Calculated properties

We ran r2SCAN+rVV10 on AgMnTe3 in C2/c and found that its states at Fermi level with spin-orbit coupling is 0.42 per eV per atom.

We ran r2SCAN+rVV10 on amorphous SiBON (36.7 at.% Si, 4.1 at.% B, 19 at.% O and 40.3 at.% N) (remark: a learned potential made the glass) and found that its longitudinal speed of sound is 9.13 km/s and its transverse speed of sound is 5.32 km/s.

When NaI in Fm-3m is calculated with r2SCANh, the isotropic shear modulus is 10.0 GPa, the isotropic Young's modulus is 25.1 GPa, the isotropic Poisson's ratio is 0.253, the elastic constant C11 is 35.2 GPa, the elastic constant C12 is 7.9 GPa and the elastic constant C13 is 7.9 GPa. Measurements on it find a shear modulus of 8.56 GPa (rock salt, single crystal, 298 K, Hill average of single-crystal constants, ultrasonic pulse), a Young's modulus of 22 GPa, a Poisson's ratio of 0.27 (polycrystal, 298 K), a C11 of 30.35 GPa (single crystal) and a C12 of 9 GPa (cubic, single crystal, 298 K).

When P63/mmc AuSn(10-11) on Fm-3m TiN(100) is calculated with r2SCAN+rVV10, the work of separation is 1.14 J/m² and the shortest distance across is 2.35 Å.

When calcium lead telluride (CaPb4Te5) in I4/mmm is calculated with r2SCAN+rVV10, the density is 7.39 g/cm³, the energy above competing phases is 6 meV/atom and the cohesive energy is 3.48 eV/atom.

When intermetallic Sr2PtAu3Ga4 in P-4m2 is calculated with r²SCAN, the resistivity times mean free path along worst axis is 35.3 ×10⁻¹⁶ Ω m².

We ran LDA on intermetallic Co5Ga in Cmmm (remark: doubtful: it includes the strain energy of another functional's geometry) and found that its formation energy is -0.1 eV per atom.

When A15 V3Ir is calculated with WC, the theoretical band gap is 0.0 eV. When it is measured, the band gap is 0 eV (A15, a metal, no gap).

When the monoclinic Cu2GeSe3(010)/orthorhombic LaInO3(100) heterojunction is calculated with r2SCAN+rVV10 with HSE06 band edges, the valence offset (film less substrate) is 2.87 eV and the conduction offset (film less substrate) is -1.00 eV.

When hafnium tin sulfide (Hf5Sn3S) in P6_3/mcm is calculated with r²SCAN, the states at the Fermi level per eV per atom of its element (Hf 5d) is 0.59, the states at the Fermi level per eV per atom of its element (Sn 5s) is 0.004, the states at the Fermi level per eV per atom of its element (Sn 5p) is 0.069 and the states at the Fermi level per eV per atom of its element (S 3p) is 0.055.

When titanium bismuth aluminum oxide (TiBi2AlO6) in R3 is calculated with PBEsol+DMFT, the largest lasting moment of a d shell in the paramagnet is 0.816 μB and the largest instantaneous moment of a d shell is 1.347 μB.

When amorphous hafnium aluminum yttrium lanthanum oxide (Al/(Hf+Al+Y+La) = 0.2, Y/(Hf+Al+Y+La) = 0.15, La/(Hf+Al+Y+La) = 0.14) is calculated with r2SCAN+rVV10 (remark: a learned potential made the glass), the Cahill-Pohl minimum thermal conductivity at 300 K is 0.92 W/(m K), the Cahill-Pohl minimum thermal conductivity at high temperature is 1.0 W/(m K), the longitudinal speed of sound is 4.97 km/s and the transverse speed of sound is 2.63 km/s.

When CaAg6Ga4 in P-6m2 is calculated with r²SCAN, the reflectance (450 nm) is 61 %, the reflectance (550 nm) is 73 %, the reflectance (633 nm) is 76 % and the reflectance (650 nm) is 76 %.

We ran r²SCAN on intermetallic SrGa2 in P6/mmm and found that its plasma energy is 3.9 eV, its root mean square Fermi speed is 0.62 ×10⁶ m/s, its coupling weighted logarithmic mean phonon energy is 13 meV, its coupling weighted root mean square phonon energy is 16 meV, its lambda times mean square phonon energy is 91 meV² and its phonon energy below which half of lambda lies is 12 meV.

When yttrium zinc silicide (YZn2Si2) in I4/mmm is calculated with r²SCAN, the width of hyperbolic range is 0.00 eV and the mean interband ε2 from 800 to 2500 nm is 29.

We ran PET-MAD-S 1.6 (machine-learned potential) on intermetallic ScPdIn2 in P4/mmm (remark: without LO-TO splitting) and found that its highest zone-center phonon frequency is 187 cm⁻¹.

We ran PBE0 on a Ge atom occupying a Zr lattice site complexed with a N atom occupying an O lattice site in m-ZrO2 (remark: Ge_Zr–N_O(+5) has rearranged away from the named sites) and found that its transition level above valence band (+5/+4) is 1.16 eV.

When calcium tin oxide (CaSnO3) in R-3 is calculated with HSE, the theoretical band gap is 4.8 eV. In experiments on CaSnO3 (R-3), the band gap is 4.4 eV (powder, optical absorption).

When intermetallic MnIr2 in Cm is calculated with r2SCAN, with independent particles, the film's extinction coefficient k at 193 nm is 2.22, the film's refractive index n at 193 nm is 1.19 and the thickness for an optical density of 3 at 193 nm is 50 nm.

We ran r²SCAN on Nb3Si in Cmcm (no spin) and found that its density is 7.43 g/cm³, its cohesive energy is 6.44 eV/atom and its states at Fermi level is 0.497 per eV per atom. Experimentally, Nb3Si (hexagonal) has a density of 7.8 g/cm³.

When cobalt bismuth telluride (CoBiTe) in Pmn2_1 is calculated with mBEEF, the density of states within about 0.2 eV of the Fermi level is 0.374 states/eV per atom.

When intermetallic ZrTi3 in Cmcm is calculated with r²SCAN, the elastic constant (C44) is 42.8 GPa, the elastic constant (C55) is 42.7 GPa and the elastic constant (C66) is 43.7 GPa.

When AgCu2NbSe4 in P-42m is calculated with r2SCAN and r2SCAN+rVV10 (remark: signs depend on the cell's orientation), the Pockels coefficient (r41) is 0.56 pm/V and the Pockels coefficient (r63) is 0.49 pm/V.

We ran HSE on Cd(BH4)2 in P4_2nm and found that its theoretical least direct gap is 5.16 eV and its theoretical band gap with spin-orbit coupling is 5.15 eV.

When cubic Laves phase ScAl2 is calculated with r²SCAN, the phonon energy below which half of the resistivity at 77 K lies is 24 meV.

When BiSeO in I4/mmm is calculated with GGA-PBEsol, the lowest optical phonon at the zone centre (negative if imaginary) is 53.23 cm⁻¹.

We ran HSE on KCeMnWO6 in R3m and found that its theoretical least direct gap is 2.96 eV.

We ran r2SCAN+rVV10 on P6/mmm YSi2(10-11) on R-3 SbI3(10-11) (remark: this method failed a lab check: work of separation) and found that its work of separation is 0.50 J/m².

When intermetallic La2NiZn3Ga4 in P-4m2 is calculated with r²SCAN, the states at the Fermi level is 0.43 per eV per atom.

We ran r2SCAN + spin-orbit coupling on hole carriers in BaTiOF4 in Pbcm and found that its highest power factor over relaxation time (300 K) is 14 ×10¹⁰ W/(m K² s), its highest power factor over relaxation time (600 K) is 21 ×10¹⁰ W/(m K² s) and its highest power factor over relaxation time (900 K) is 23 ×10¹⁰ W/(m K² s).

We ran r2SCAN+U+rVV10 on a (100) slab of NH4V(NH3)O(PO4) in P2_1 (terminated by H over H and H) and found that its outer atoms move out from slab middle (H) is 0.03 Å.

When Ti3Nb2Mn6Al in P-3m1 (double counting: fixed, bands: r2scan, kelvin: 600) is calculated with r2SCAN+DMFT at 600 K with a fixed double counting, the magnetic ions' share of the states at the poorer edge of the gap by DMFT, taken as 0 if there is no gap or a wide band sets it is 0.00 %.